C10H18O4Pb in P-1
functional: r2SCAN+rVV10
electron occupation of the 2p subshell per carbon atom: 2.9
mean energy of the filled carbon 2p states measured from the valence band edge: -4.40 eV
electron occupation of the 2p subshell per oxygen atom: 4.7
mean energy of the filled oxygen 2p states measured from the valence band edge: -3.05 eV

ZnSiAs2 (101) (I-42d)/AgGaS2 (101) (I-42d) interface
functional: HSE06
remark: this method missed its lab check
Ev(film) - Ev(substrate): 0.67 eV

hexagonal perovskite RbMgH3 in P63/mmc, holes
functional: r2SCAN with spin–orbit coupling
maximum S²σ/τ at 300 K: 13 ×10¹⁰ W/(m K² s)
maximum S²σ/τ at 600 K: 29 ×10¹⁰ W/(m K² s)
maximum S²σ/τ at 900 K: 38 ×10¹⁰ W/(m K² s)

germanium(II) fluoride (GeF2) in C2/c
functional: r2SCAN+rVV10
mean atomic volume: 15.3 A^3/atom
experiment: GeF2 (P212121): volume = 16.73 Å³/atom (diffraction)

TaRu2In in Fm-3m, +6.75% shear strain between [110] and [001]
functional: r2SCAN
remark: doubtful: the average over energy may be far from the value at the Fermi level itself, and can even change the other way
DOS within ~0.2 eV of EF: 0.101 states/eV per atom

Na2BeB2O5 in C2/c
functional: r2SCAN
electric field gradient (EFG) Vzz at sodium nuclei: -1.18 ×10²¹ V/m²
sodium electric field gradient (EFG) asymmetry parameter: 0.71
modulus of the sodium nuclear quadrupole coupling e²Qq/h: 2.96 MHz
maximum sodium nuclear quadrupole resonance (NQR) frequency: 1.60 MHz
electric field gradient (EFG) Vzz at beryllium nuclei: 0.107 ×10²¹ V/m²
beryllium electric field gradient (EFG) asymmetry parameter: 0.99

PdPtSi2 in Pmc21, on the lattice of CoPtSi2
functional: r2SCAN+rVV10
computed band gap: 0.00 eV

Mg4Pt2Au3 in C2/m
functional: r2SCAN
ratio of absorption cross-section to particle volume for a small sphere suspended in water at wavelengths of 400 to 700 nm: 22 μm²/μm³
ratio of absorption cross-section to particle volume for a small sphere suspended in water at wavelengths of 700 to 1350 nm: 3.5 μm²/μm³